crystal  space group  case  theory  remark  result  observed
sodium trititanate  P21/m  -  MS2  -  V/N 12.1 Å^3/atom  volume 12.16 Å³/atom (diffraction)
Rb4NaPu3O12  Im-3m  -  DFT (r2SCAN)  -  ΔE_hull 0.0 meV atom⁻¹; cohesive energy (E_coh) 4.88 eV/atom; density ρ 6.65 g/cm³; formation energy per atom including spin-orbit coupling -2.562 eV/atom  -
BaTaAg  Cmmm  -  DFT (r2SCAN)  -  V/N 31.0 Å^3/atom  -
RbVO2(SO4)  P212121  -  DFT (r2SCAN)  signs depend on the cell's orientation  piezoelectric stress coefficient e14 -0.07 C/m²; piezoelectric stress coefficient e25 -0.02 C/m²; piezoelectric stress coefficient e36 0.01 C/m²  -
RbTlO2  R-3m  -  DFT (r2SCAN)  -  compression modulus 83 GPa  -
Sr2InSi  Amm2  -  WC  doubtful: it includes the strain energy of another functional's geometry  ΔE_f -0.53 eV/atom  -
Os2Si3  Pbcn  In on Si's site, site 8d at 0.13 0.4 0.4  r2SCAN with HSE06 band edges  -  acceptor ionization energy (0/-1) 0.00 eV; acceptor level (0/-1) below E_c 1.42 eV  -
(NH4)2C8O4F4  C2/m  -  r2SCAN+rVV10  -  band gap pressure coefficient -145 meV/GPa; calculated slope of E_g versus the natural logarithm of volume 3.64 eV; calculated hydrostatic deformation potential of the lowest direct gap (dE/d ln V) 1.00 eV; bulk modulus 25.2 GPa  -
RbCu2H3Se2O10  C2/m  -  DFT (r2SCAN)  -  m_h* along b 3.0 m₀; effective hole mass along a direction 4° from the a axis 6.7 m₀  -
K2PdTeSe  Imm2  -  r2SCAN+rVV10  -  effective mass of holes in the c direction 0.37 m₀; hole effective mass along [100] 1.2 m₀; m_h* along b 29 m₀  -
Ni14IrCu  Amm2  -  hybrid DFT (HSE06)  -  calculated VBM–CBM gap 0.00 eV  -
LaBiS3  P21/m  at 300 K  r2SCAN+rVV10  -  frequency at 50% cumulative lattice thermal conductivity for 100 nm grains 52 cm^-1; frequency at 90% cumulative lattice thermal conductivity for 100 nm grains 150 cm^-1  -